Computed values

layered perovskite NaLaTiO4 | PBEsol (remark: without LO-TO splitting) | highest Γ-point phonon frequency: 893 cm^-1
TlTaS3 (Pnma, #62), (011) slab | r²SCAN+rVV10 | surface energy σ: 0.44 J m-2
LaMn4O(BO3)3 (Cm, #8) | r²SCAN+U | E_above_hull: 40 meV atom⁻¹ | density: 4.45 g/cm^3
NiGaS2 (R3m, #160) | r²SCAN | ε1 at 633 nm: 4.6 | imaginary dielectric function ε2(633 nm): 5.6
PdSe (P42/mmc) | HSE06 | calculated smallest direct gap: 0.64 eV | calculated band gap in the presence of spin-orbit coupling: 0.13 eV [observed: PdSe (B34, P42/m): band gap = 0.2 eV (polycrystal, thermal gap, n-type)]
Rb2CrBrCl3 (Aea2, #41) | r²SCAN+U+rVV10 | VB effective density of states at 300 K: 2.6e+20 cm⁻³ | spacing between the uppermost valence band and the next one of like spin: 0.13 eV | energy distance to the opposite-spin VBM: 2.34 eV
C8H12HgN2S2 (C2/c, #15) | r²SCAN+rVV10 | elastic constant C44: 5.6 GPa | elastic constant C55: 11.5 GPa | elastic constant C66: 9.6 GPa | elastic constant C15: 1.1 GPa | elastic constant C25: 0.8 GPa | elastic constant C35: -1.5 GPa
Al2B3P4Sb (R3m, #160) | LDA | calculated smallest direct gap: 1.164 eV
Rh2Co3 (Fmmm, #69), at 5 GPa | PBEsol | a-axis lattice constant: 2.637 Å | unit-cell parameter b: 4.308 Å | c-axis lattice parameter: 20.92 Å | density: 10.69 g/cm^3 | mean NN distance: 2.412 Å | min. Co–1NN distance: 2.351 Å
monoclinic HfO2, magnesium–sulfur defect pair (Mg_Hf–S_O) | r²SCAN | transition level ε(+2/0) measured from the VBM: 1.71 eV | transition level ε(0/-2) measured from the VBM: 1.77 eV
TaPd2 (Immm, #71) | r²SCAN, at 300 K with vibrations | r2SCAN volume at 300 K including vibrational effects: 15.68 Å3/atom [observed: volume = 15.36 Å³/atom (diffraction)]
Hf2SiGeO8 (Cmmm, #65) | evGW0@PBEsol | calculated smallest direct gap: 3.767 eV
Ba2HgTeO6 (C2/m, #12) | r²SCAN | valence-band hole effective mass at an angle of 8° to a: 0.95 m_e | hole effective mass along the b axis: 1.4 m_e | hole effective mass at 8° from the normal to the ab plane: 1.6 m_e
RbCaCl3 (P4/mbm, #127) | r²SCAN | ΔEf: -2.56 eV per atom
AgAuTeS3 (P21/c, #14) | r²SCAN | mean atomic volume: 25.7 Å3/atom
SrMgGa3 (I-4m2, #119), (101) slab, outermost layer Mg, subsurface Ga | r²SCAN | electron work function: 3.79 eV
Ta5NbN6 (Imm2) | r²SCAN | room-temperature resistivity: 11.8 uOhm cm
Ca2Pd2Pt (C2/c) | r²SCAN | electronic density of states at the Fermi level N(EF): 0.32 per eV per atom
TiMnB4 (P6/mmm, #191) | r²SCAN | density: 4.96 g/cm^3 | decomposition energy ΔEd (compound minus competing phases): 0 meV atom⁻¹ | cohesive energy Ec: 6.15 eV per atom | total density of states (TDOS) at EF: 0.13 per eV per atom
K2TiPo3 (C2/c, #15) | r²SCAN+rVV10 | E_above_hull: 13 meV atom⁻¹ | cohesive energy Ec: 3.17 eV per atom | density: 5.48 g/cm^3 | heat of formation with spin-orbit effects included: -0.747 eV per atom
CoZr3Se6 (R-3, #148) | HSE06 | calculated band-gap energy: 0.00 eV
Er2SiO4Se (Pbcm) | r²SCAN | average Er Bader charge: 2.18 e | average Si Bader charge: 3.30 e | average O Bader charge: -1.60 e | average Se Bader charge: -1.27 e
YB12(111) deposited on Rb2Te(111) | r²SCAN+rVV10 | smallest cross-interface atomic separation: 3.22 Å
orthorhombic AgSCN | r²SCAN | Froehlich coupling parameter of the electron polaron: 4.04 | electron polaron binding energy: 56 meV | polaron mass for electrons: 2.4 m_e | dimensionless Fröhlich hole–phonon coupling constant: 4.93 | hole-polaron binding energy Eb: 69 meV | hole polaron effective mass: 6.0 m_e